Simulation summary

[r²SCAN] Y2Cu3AuGa4 (space group No. 115): mean atomic volume = 17.4 Å^3/atom
[HSE] Mg2Al3TiS8 (space group No. 166): calculated smallest direct band-gap energy Eg,dir = 2.21 eV
[r²SCAN] Ti4Fe (space group No. 87), -0.8% biaxial strain parallel to (001): lowest zone-centre optic mode frequency (negative when imaginary) = 81.52 cm-1
[r²SCAN] SrSc4Al5 (space group P4/mmm): unscreened plasma frequency = 3.05 eV, √⟨v_F²⟩ = 4.23 ×10⁵ m/s, ρ0λ product = 24.1 ×10⁻¹⁶ Ω m², ħω_p,min = 1.06 eV, largest intraband plasma frequency = 3.66 eV, ρλ along the most favorable axis = 16.9 ×10⁻¹⁶ Ω m²
[r2SCAN+rVV10] Ni5Ge3 (001) deposited on BP (111)B (remark: this method failed a lab check: work of separation): work per unit area to separate the interface into two free surfaces = 3.21 J m⁻²
[r2SCAN+U] FeGa2TeO8 (space group Cmmm): total magnetic moment per atom = 0.00 μB per atom
[r²SCAN] InSb(P2O7)2 (space group No. 33): max. longitudinal piezo coefficient e = 0.08 C m⁻², longitudinal piezoelectric d constant maximised over direction = 0.5 pC/N, maximum shear piezoelectric charge constant = 0.5 pC/N, absolute value of the hydrostatic piezoelectric charge coefficient = 0.8 pC/N, largest longitudinal open-circuit electric field per unit uniaxial stress = 9.4 mV m/N, largest squared electromechanical coupling coefficient for thickness vibration = 0.1 %
[r²SCAN] GeSi2As4 (space group No. 121): energy separation between the two highest valence bands = 0.00 eV
[r²SCAN] Hf2Mo3Al4 (space group No. 69): Bader partial charge averaged over Hf sites = 1.27 e, Bader partial charge averaged over Mo sites = -0.94 e, Bader partial charge averaged over Al sites = 0.07 e
[r²SCAN] CaZn5 (space group No. 191): EFG tensor eigenvalue Vzz for Ca = 0.88 ×10²¹ V/m², η of the EFG at Ca = 0.00, absolute value of eQV_zz/h at the calcium nucleus = 0.870 MHz, highest zero-field quadrupole resonance frequency of the Ca nuclei = 0.186 MHz
[r²SCAN] BSeF (space group R3m) (remark: signs depend on the cell's orientation): second-order NLO tensor element d33 = -2.58 pm/V, second-order NLO tensor element d31 = -2.40 pm/V, second-order NLO tensor element d22 = -0.03 pm/V
[GW (G0W0 from r2SCAN)] MgB7 (space group No. 74): calculated energy gap = 2.30 eV [measured: band gap = 1.9 eV (single crystal, UV-vis spectroscopy)]
[r²SCAN] AlGaN2 (000-1)–TaPt2 interface: interface energy per unit area = 2.03 J m⁻²
[HSE] 4H-SiC, vanadium substitutional on C, Wyckoff position 2a (0, 0, 0.19): (+/2+) level relative to the valence band maximum = 1.23 eV, (+/2+) level's depth below the conduction band minimum = 1.91 eV, (0/+) level relative to the valence band maximum = 1.82 eV, (0/+) level's depth below the conduction band minimum = 1.32 eV [measured: SiC (4H, P63mc): defect level above the valence band = 1.4 eV (for V, donor), defect level below the conduction band = 1.42 eV (for V, donor, V5+/V4+, Hall effect)]
[PBEsol+DMFT] Sr2Rh4NiSb3 (space group P-4m2), neutral Sr-on-Rh antisite (site 3 of 3), 30-atom cell: largest paramagnetic-state d-shell local moment at long times = 0.367 μ_B, instantaneous d-shell moment (maximum over sites) = 1.147 μ_B
[the study of adsorption in HSE06+D4 (starting from r2SCAN+rVV10's structures)] In2AsP (space group P-4m2), (112) surface: E_ads(O) from HSE06+D4 = 0.99 eV, E_ads(S) from HSE06+D4 = 0.12 eV, oxygen adsorption energy minus sulfur adsorption energy using HSE06 with the D4 dispersion correction = 0.873 eV